DFT results

With r2SCAN+rVV10, we obtain for Al₂Se₅ in No. 12 a m_h* along b of 0.58 mₑ, a m_h at 5° to the (001) plane normal of 0.84 mₑ and a hole band mass in a direction inclined at 5° to [100] of 2.0 mₑ.
With DFT (r2SCAN), we obtain for RuIn₃(100) in No. 136 (2 In termination above RuIn₂) a work function φ of 4.40 eV.
Calculations on a Sb self-interstitial (Sbᵢ) in K₆Na₃GaSb₄ in No. 194 (in the growth regime where the defect forms most readily) with r2SCAN+rVV10 with HSE06 band edges yield a defect formation energy ΔH_D,q (q = +1, E_F = E_V) of 0.84 eV, a defect formation energy ΔH_D,q (q = 0, E_F = E_V) of 0.86 eV and a defect formation energy ΔH_D,q (q = -2, E_F = E_V) of 3.10 eV.
Calculations on Nb₂MoZn₆ in No. 194 (non-spin-polarized) with DFT (r2SCAN) yield an average volume per atom of 14.3 A^3/atom.
With r2SCAN with spin–orbit coupling, we obtain for BSeF in No. 12 a spin splitting ΔE_VB of 0.00 meV, a spin-splitting coefficient α_VB of 0.00 eV Å, a CB spin splitting of 0.00 meV and a linear spin-splitting coefficient of the conduction band of 0.00 eV Å.
With r2SCAN+rVV10, we obtain for amorphous Sn78Ga13Zn9 oxide (remark: a learned potential made the glass; this method failed its lab check; its conductivities tend to be low) a κ at 300 K in the Allen-Feldman model of 0.823 W/m-K and a D_th at 300 K of 0.329 mm²/s.
Calculations on ScPaBr₆ in No. 12 with r2SCAN+rVV10 yield an electron effective mass along [101] of 0.39 mₑ and an electron effective mass along [101̄] of 9.1 mₑ.
Calculations on SrLa₇Cu₃ZnO₁₆ in No. 1 with DFT (r2SCAN) yield a shortest Cu–O bond length of 1.88 Å, a shortest Zn–O bond length of 1.95 Å, a shortest La–O bond length of 2.31 Å and a shortest Sr–O bond length of 2.44 Å.
Calculations on Ta3Ga in Cmcm with DFT (r2SCAN) yield an average Ta Bader charge of 0.26 e and an average Ga Bader charge of -0.79 e.
With a search for surface states (r2SCAN), we obtain for chalcopyrite copper aluminum diselenide in No. 122 (face: (1 1 0)) a calculated total extent of surface states into the band gap of 0.00 eV, a calculated energy by which filled surface states extend into the bandgap of 0.00 eV and a calculated intrusion of empty surface bands into the bulk gap of 0.00 eV.
With TASK, we obtain for TiVO₃ in No. 161 (remark: not the ground state) a maximum spin magnetic moment on a single atom of 2.440 μB.
With MACE-MPA-0 (machine-learned potential), we obtain for Co4Pd3Ru in Immm a lowest optical phonon frequency at Γ (imaginary shown as negative) of 91.99 1/cm.
Calculations on SrNi₂Al₉ in No. 191 with DFT (r2SCAN) yield a magnitude of e²qQ/h at the Ni site of 7.68 MHz and a max. NQR freq. (Ni) of 3.84 MHz.
With DFT (r2SCAN), we obtain for RbBaNbO₄ in No. 129 a ΔE_f of -2.86 eV per atom.
With hybrid DFT (HSE06), we obtain for MgMnTe₄ in No. 14 a calculated smallest direct band-gap energy E_g,dir of 1.27 eV and a bandgap calculated with spin–orbit coupling (SOC) of 1.09 eV.
Calculations on SrMg5Sn2 in Immm with DFT (r2SCAN) yield an elastic tensor component C11 of 80.6 GPa, an elastic tensor component C12 of 15.6 GPa, an elastic tensor component C13 of 20.1 GPa, an elastic tensor component C22 of 89.0 GPa, an elastic tensor component C23 of 20.6 GPa and an elastic tensor component C33 of 83.0 GPa.
With DFT (r2SCAN), we obtain for Ba2MnO3 in Pnma a crystallographic density D_x of 5.97 g/cm³, an energy relative to competing phases of 44 meV per atom and an atomisation energy per atom of 5.15 eV per atom.
Calculations on amorphous Hf58Cu42 with DFT (r2SCAN) (remark: a learned potential made the glass) yield a mass density ρ_m of 12.2 g/cm³.
With DFT (r2SCAN), we obtain for SrAu3Si in P4/nmm an average Bader volume of Sr of 18.5 Å³, an average Bader volume of Au of 25.1 Å³ and an average Bader volume of Si of 13.5 Å³.
With DFT-PBEsol, we obtain for MgCo₂BiO₆ in No. 146 (-1% biaxial strain parallel to (0001)) a D(E) averaged from about 0.2 eV below to about 0.2 eV above E_F of 0.399 states/eV per atom, a strain energy E_s of 2.252 meV per atom and a ⟨σ_∥⟩ (tension positive) of -3.475 GPa.
With TPSS, we obtain for the (010) surface of Mg2ZnTe3 in Cc (20.1 Å film) a surface electron affinity of 3.38 eV.
Calculations on MnGeTeO6 in P312 with r2SCAN+U yield a shear modulus of 66.4 GPa, an E-modulus of 172 GPa, a Poisson's ratio ν of 0.29, a crystallographic density D_x of 5.71 g/cm³, a K of 128 GPa and a universal anisotropy index A^U of 0.81.
Calculations on lanthanum ferrite in No. 74 with DFT-PBEsol (remark: doubtful) yield a ΔE_f of -2.50 eV per atom. Experimentally, LaFeO3 (Pnma) has a formation enthalpy of -1374 kJ/mol, or -2.848 eV/atom (298 K).
With DFT (r2SCAN), we obtain for rhombohedral indium oxide an electric field gradient V_zz at In of 4.52 ×10²¹ V/m², an asymmetry parameter η of the In EFG tensor of 0.00, a magnitude of e²qQ/h at the In site of 84.4 MHz, a max. NQR freq. (In) of 14.1 MHz, an electric field gradient V_zz at O of -4.30 ×10²¹ V/m² and an asymmetry parameter η of the O EFG tensor of 0.55.